First-principles data

crystal & symmetry & method & vibrational entropy (50 K) [J/(mol K)] & vibrational entropy (100 K) [J/(mol K)] & vibrational entropy (200 K) [J/(mol K)] & vibrational entropy (298 K) [J/(mol K)] & vibrational entropy (600 K) [J/(mol K)] & vibrational entropy (1000 K) [J/(mol K)] & experiment \\
\hline
Ba(O2)3 & C2/c & DFT-r2SCAN & 34.3 & 88.2 & 170.8 & 226.1 & 332.5 & 416.5 & - \\
BaNiC$_{2}$ & Amm2 & DFT-r2SCAN & 9.2 & 29.6 & 67.2 & 96.0 & 155.6 & 203.2 & - \\
ZnGaVO$_{4}$ & C2/m & r²SCAN+U & 4.9 & 24.5 & 74.9 & 121.8 & 226.1 & 311.5 & - \\
pyrochlore Lu$_{2}$Mn$_{2}$O$_{7}$ & - & r²SCAN+U & 15 & 50 & 129 & 200 & 363 & 496 & - \\
C$_{16}$H$_{10}$ClN$_{3}$O$_{2}$Zn & P2$_{1}$/m & r²SCAN+rVV10 & 43 & 116 & 244 & 353 & 650 & 957 & - \\
silver aluminium telluride (AgAlTe$_{2}$) & Pmn2$_{1}$ & r²SCAN+rVV10 & 38.4 & 78.8 & 135.2 & 172.0 & 239.6 & 290.0 & - \\
HfFe$_{6}$Ge$_{6}$ & P6/mmm & DFT-r2SCAN & 25 & 109 & 273 & 389 & 606 & 770 & - \\
Sr$_{2}$MnHfSe$_{5}$ & Cmc2$_{1}$ & r²SCAN+rVV10 & 52.2 & 143.1 & 274.5 & 358.2 & 512.1 & 626.4 & - \\
Sr$_{6}$CuRu$_{2}$O$_{12}$ & C2/m & DFT-r2SCAN & 38 & 145 & 351 & 512 & 842 & 1100 & - \\
AlTiN$_{2}$ & P4/mmm & DFT-r2SCAN & 0.8 & 6.4 & 29.2 & 53.6 & 110.8 & 158.8 & - \\
Ba$_{3}$Mg$_{2}$Cu$_{2}$Sb$_{4}$ & P$\bar{3}$m1 & r²SCAN+rVV10 & 70 & 189 & 353 & 456 & 646 & 784 & - \\
La$_{4}$Si$_{2}$O$_{7}$S$_{3}$ & I4$_{1}$/amd & DFT-r2SCAN & 32 & 107 & 254 & 368 & 606 & 800 & - \\
Sr$_{6}$P$_{3}$N & R$\bar{3}$ & r²SCAN+rVV10 & 47 & 132 & 266 & 357 & 525 & 652 & - \\
BaPtF & R$\bar{3}$m & DFT-r2SCAN & 17.1 & 46.5 & 89.7 & 117.6 & 168.9 & 206.7 & - \\
RbSbBrF$_{3}$ & P$\bar{1}$ & DFT-r2SCAN & 44.4 & 99.6 & 177.0 & 229.2 & 328.2 & 403.2 & - \\
MnZr4(PO4)6 & R-3 & r²SCAN+U & 46 & 161 & 399 & 602 & 1071 & 1474 & - \\
Al2CTe & I-42d & DFT-r2SCAN & 6.4 & 23.6 & 58.8 & 87.6 & 148.4 & 197.2 & - \\
Al$_{2}$TiCl$_{8}$ & C2/c & r²SCAN+U+rVV10 & 54 & 136 & 267 & 361 & 540 & 678 & - \\
LiSCN & Pnma & r²SCAN+rVV10 & 6.8 & 25.2 & 60.8 & 88.4 & 145.2 & 191.6 & - \\
SnSb2Te4 & R-3m & r²SCAN+rVV10 & 72.1 & 164.5 & 277.2 & 345.1 & 466.2 & 555.1 & standard entropy 361.6 J/(mol K) (powder, 298 K, EMF of concentration cells) \\
YWN$_{3}$ & P2$_{1}$/m & DFT-r2SCAN & 7.5 & 26.5 & 65.5 & 98.0 & 170.5 & 230.5 & - \\
SrCaF$_{4}$ & R$\bar{3}$m & DFT-r2SCAN & 7.8 & 36.0 & 100.8 & 151.2 & 249.6 & 324.6 & - \\
CaFe2Sb2(PO4)6 & R-3 & r²SCAN+U & 35 & 130 & 354 & 553 & 1018 & 1421 & - \\
Mg$_{3}$HgO$_{4}$ & Pmn2$_{1}$ & DFT-r2SCAN & 17.6 & 45.6 & 105.6 & 160.0 & 280.8 & 378.4 & - \\
Sn$_{2}$(SO$_{4}$)$_{3}$ & R$\bar{3}$ & r²SCAN+rVV10 & 32 & 99 & 219 & 316 & 541 & 736 & - \\
Ag$_{2}$InBS$_{4}$ & I$\bar{4}$ & DFT-r2SCAN & 46.4 & 102.4 & 191.2 & 256.8 & 384.8 & 484.8 & - \\
Gd3InO6 & R-3 & DFT-r2SCAN & 17 & 61 & 153 & 229 & 386 & 510 & - \\
NaGdO2 & I41/amd & DFT-r2SCAN & 8.0 & 26.8 & 66.4 & 98.0 & 162.0 & 211.6 & - \\
H$_{3}$O$_{2}$ & C2/c & r²SCAN+rVV10 & 6.5 & 19.5 & 42.0 & 61.0 & 106.5 & 150.5 & - \\
Ba$_{7}$Sn(BO$_{3}$)$_{6}$ & R$\bar{3}$ & DFT-r2SCAN & 80 & 230 & 496 & 698 & 1139 & 1510 & - \\
GaAsO4 & I41md & DFT-r2SCAN & 2.4 & 15.6 & 52.8 & 88.8 & 174.0 & 245.4 & - \\
BiCdS$_{2}$Br & C2/m & DFT-r2SCAN & 38.5 & 87.5 & 157.5 & 204.0 & 288.5 & 352.0 & - \\